DFT results

We ran GGA-PBE on fluorite-type PtGa2 (Fm-3m, #225) and found that its density of states within about 0.2 eV of the Fermi energy is 0.418 states/eV per atom and its average vF is 9.900 10⁵ m/s.
When lithium manganese dioxide (Pmma, #51) is calculated with r2SCAN+U, the ρ_calc is 4.39 g/cm^3 and the energy above the convex hull of competing phases is 63 meV atom⁻¹. Measurements on LiMnO2 (orthorhombic, Pmmn) find a density of 4.2 g/cm³.
We ran HSE06 hybrid DFT on RbCaAs (P4/nmm) and found that its computed minimum direct band gap is 2.395 eV.
When B2O2NH (P21) is calculated with HSE06 hybrid DFT, the formation enthalpy is -1.73 eV per atom.
We ran GGA-PBE on PrBi2O4I (P4/mmm, #123) and found that its ρ_calc is 7.80 g/cm^3 and its energy above the convex hull of competing phases is -67 meV atom⁻¹.
When TaIr (P4/mmm, #123) is calculated with PET-OMat-S (machine-learned potential), the Voigt–Reuss–Hill shear modulus is 99.73 GPa, the Hill-averaged Young's modulus is 265.4 GPa, the Poisson's ratio from the Hill-averaged bulk and shear moduli is 0.330, the longitudinal sound velocity vl (polycrystalline) is 4.529 km/s, the transverse acoustic velocity vT in polycrystalline form is 2.279 km/s and the Debye temperature (elastic) is 301.1 K.
When ScPt4AgGe (P4/mmm, #123) (nonmagnetic calculation) is calculated with r2SCAN meta-GGA, the ρ_calc is 14.56 g/cm^3, the cohesive energy is 5.51 eV per atom and the DOS at the Fermi level is 0.22 per eV per atom.
We ran GGA-PBE on chromium sesquioxide (R-3c, #167) and found that its maximum local magnetic moment is 2.22 μ_B, its volume magnetization μ0M is 0.00 T and its magnetic energy difference ΔE = E_other − EFM (lowest-energy other order) is -124.5 meV per magnetic atom. Measurements on Cr2O3 (R-3c) find an ordered moment of 2.8 μB (for Cr, 4.2 K).
We ran r2SCAN+U on Mn7O12 (P-1, #2) and found that its ρ_calc is 4.62 g/cm^3 and its energy above the convex hull of competing phases is 27 meV atom⁻¹.
When Co2AsI (P-6m2, #187) is calculated with MACE-MPA-0 (machine-learned potential), the volume per atom is 18.3 A^3/atom.
When Nb (Im-3m) is calculated with GGA-PBE, the volume per atom is 18.1 A^3/atom. As measured, it has a volume of 17.98 Å³/atom (diffraction).
We ran PBEsol+D3(BJ) on BN (F-43m) (+1% biaxial strain in the (001) plane) and found that its energy relative to the unstrained structure is 3.179 meV atom⁻¹ and its average in-plane normal stress (+ tensile, − compressive) is 8.635 GPa.
When K2Ag2SnSe4 (C222, #21) is calculated with r2SCAN+rVV10, the formation enthalpy is -0.67 eV per atom.
When blue gold (AuIn2) (under 1 GPa pressure) is calculated with GGA-PBEsol, the stiffness matrix element C44 is 26.25 GPa, the Poisson's ratio from the Hill-averaged bulk and shear moduli is 0.364, the longitudinal sound velocity vl (polycrystalline) is 3.233 km/s, the transverse acoustic velocity vT in polycrystalline form is 1.497 km/s and the Debye temperature (elastic) is 176.9 K. Experiment gives AuIn2 (CaF2 type, Fm-3m) at ambient pressure a Debye temperature of 187 K (calorimetric, extrapolated to 0 K).
We ran WC on the (0001) surface of Rh2O3 (R-3c) (9.4 Å film) and found that its γ_surf is 1.61 J/m².
We ran GLLB-SC on cubic trilithium antimonide (+0.8% axial strain in the [110] direction) and found that its harmonic mean of the directional hole effective masses is 0.314 m_0.
When Rh3Pb2S2 (R-3m) is calculated with r2SCAN meta-GGA, the total magnetic moment per atom is 0.00 μB per atom.
We ran PBE0 on aluminum trihydride (R-3c, #167) and found that its computed E_gap is 4.44 eV. Experimentally, it has an optical gap of 3.72 eV (powder, UV-vis diffuse reflectance absorption edge).
We ran r2SCAN+rVV10 on TlAl3Te5 (I212121, #24) and found that its ρ_calc is 5.20 g/cm^3 and its cohesive energy is 3.39 eV per atom.
When Li2BiO3 (C2, #5) is calculated with r2SCAN meta-GGA, the clamped-ion permittivity ε∞ computed with the r2SCAN functional is 5.92.
When sodium lanthanum disulfide (R3m, #160) is calculated with r2SCAN+rVV10, the ρ_calc is 3.69 g/cm^3, the energy above the convex hull of competing phases is 30 meV atom⁻¹ and the cohesive energy is 4.98 eV per atom.
When LiCaBi (P4/nmm) is calculated with r2SCAN+rVV10, the ρ_calc is 5.43 g/cm^3 and the cohesive energy is 3.07 eV per atom.
We ran r2SCAN meta-GGA on Cs3YF6 (P21/c, #14) and found that its formation enthalpy is -3.57 eV per atom.
When TlMnCl3 (Imma) is calculated with r2SCAN+U+rVV10, the total magnetic moment per atom is 0.00 μB per atom.